Calculated properties

Within a Pourbaix diagram (r2SCAN, with tabulated energies of ions and oxides), Al2BiYO6 (space group P21/m, no. 11) (pH: 7) is found to have a thermodynamic driving force for aqueous decomposition at pH 7 and a potential of 1.23 V of 0.08 eV/atom, an atomic fraction lost to dissolution or gas evolution at pH 7 and 1.23 V (excluding O and H) of 25 % and a PBR based on oxygen-containing solid products (pH 7, 1.23 V) of 0.9.

Within a Pourbaix diagram (r2SCAN+rVV10, with tabulated energies of ions and oxides), Ni13Co3 (space group Im-3m, no. 229) (pH: 7) is found to have a thermodynamic driving force for aqueous decomposition at pH 7 and a potential of 1.23 V of 2.53 eV/atom, an atomic fraction lost to dissolution or gas evolution at pH 7 and 1.23 V (excluding O and H) of 81 % and a PBR based on oxygen-containing solid products (pH 7, 1.23 V) of 0.5.